First-principles data

PdPtTe4 [P2/m] | r2SCAN | DOS within ~0.4 eV of EF 0.408 states/eV per atom
Rh2TcMo [Pmm2] | r2SCAN | mass per unit volume 11.74 g/cc | cohesive energy 5.92 eV atom⁻¹ | DOS at the Fermi level 0.547 per eV per atom
3R-ScAgO2, temperature: 300, grain: 20, mass of: Ag, mass: 23.0 | Boltzmann equation in r2SCAN, with Ag's mass set to 23 | average lattice thermal conductivity at 300 K (BTE, r2SCAN) with the atomic mass of one element changed 26.80 W/mK | maximum directional κL at 300 K from the r2SCAN phonon Boltzmann transport equation with one element's mass modified 35.47 W/mK | lattice thermal conductivity along the least conductive direction at 300 K (BTE, r2SCAN, one element's atomic mass modified) 22.46 W/mK | ratio of maximum to minimum directional lattice thermal conductivity at 300 K from the Boltzmann transport equation with r2SCAN and an altered atomic mass for one element 1.58 | orientationally averaged lattice thermal conductivity κl at 300 K with monoisotopic elements and mass substitution on one species (Peierls–Boltzmann equation, r2SCAN) 26.84 W/mK | average frequency-normalised phonon broadening at 300 K from Boltzmann transport in r2SCAN with a modified mass for one element 2.0 %
V4TaP5 [P-6m2] | r2SCAN | bulk modulus 182 GPa
brannerite-type MgV2O6 [C2/m] | r2SCAN | high-frequency relative permittivity 4.67 | min. optical phonon freq. 158 1/cm | maximum zone-center phonon frequency with LO-TO splitting 1014 1/cm | reciprocal effective permittivity for polarons (1/ε∞ − 1/ε0) 0.144
Dy4Nd2O9 [Cm] | r2SCAN | mass per unit volume 8.31 g/cc | E_hull (compound itself excluded from the hull) 23 meV atom⁻¹
CsCl-type AlIr, -1.5% biaxial strain in the (001) plane | r2SCAN (remark: without LO-TO splitting) | maximum zone-center phonon frequency (no LO-TO splitting) 304 1/cm
Al [Fm-3m] | revPBE | DOS within ~0.2 eV of EF 0.384 states/eV per atom | Fermi-surface average of vF 14.93 10⁵ m/s | Drude plasma energy ħω_p averaged over directions 12.32 eV | bulk resistivity × MFP, directional mean 5.214 10⁻¹⁶ Ω m² [experiment: plasma energy 12.5 eV (298 K, intraband Drude strength, optical), product of resistivity and mean free path 7.6 10⁻¹⁶ Ω m² (single crystal, by Fuchs' model, residual resistivity against thickness)]
rhombohedral MoB2 | PBEsol | enthalpy of formation -0.49 eV atom⁻¹ [experiment: MoB2 (phase not stated): formation enthalpy -23 kcal/mol (298 K)]
NiCoP4 [P21/c] | r2SCAN | mean atomic volume 13.3 Å³/atom
Ir2ZnB2 [I4/mmm], (103) surface | PBE | surface energy γ 1.58 J m-2
V3Mo2B6 [Cmmm] | r2SCAN | computed Eg 0.00 eV